First-principles data

When KCdCl3 (Pnma) is calculated with HSE, the computed minimum direct energy gap is 5.23 eV and the computed band gap including spin-orbit coupling is 5.06 eV. When MoO2Br2 (molybdenum dibromide dioxide) (Cc, no. 9) is calculated with GW (G0W0 from r²SCAN), the computed minimum direct energy gap is 2.84 eV, the Z(VBM) is 0.71, the Z_CBM is 0.73, the computed band gap including spin-orbit coupling is 2.70 eV and the computed minimum vertical band gap in the presence of SOC is 2.72 eV. We ran GW (G0W0 from r²SCAN) on OsSbS (P21/c) and found that its computed minimum direct energy gap is 1.67 eV, its Z(VBM) is 0.77, its Z_CBM is 0.77, its computed band gap including spin-orbit coupling is 1.50 eV and its computed minimum vertical band gap in the presence of SOC is 1.59 eV. Measurements on OsSbS (P21/c) find a band gap of 1.2 eV (powder, 300 K, handbook value) and a band gap of 1.2 eV (thermal gap, from data above 700 K, resistivity vs temperature). When KTlIn2Cl4 (P2/m) is calculated with HSE, the computed minimum direct energy gap is 2.53 eV, the computed band gap including spin-orbit coupling is 2.39 eV and the computed minimum vertical band gap in the presence of SOC is 2.39 eV. We ran G0W0 from r²SCAN, plus r²SCAN's shift by spin-orbit coupling on MoNa3O4Cl (P4/nmm, no. 129) (on the r2SCAN structure) and found that its computed minimum direct energy gap is 7.59 eV. When Ca2CuO2I2 (I4/mmm) is calculated with HSE, the computed minimum direct energy gap is 2.52 eV and the computed band gap including spin-orbit coupling is 2.50 eV. When Sn3Ge4Si (I-42m, no. 121) is calculated with HSE, the computed minimum direct energy gap is 0.53 eV. We ran HSE on the francium gallium germanide FrGaGe (P-6m2, no. 187) and found that its computed minimum direct energy gap is 0.43 eV and its computed band gap including spin-orbit coupling is 0.00 eV.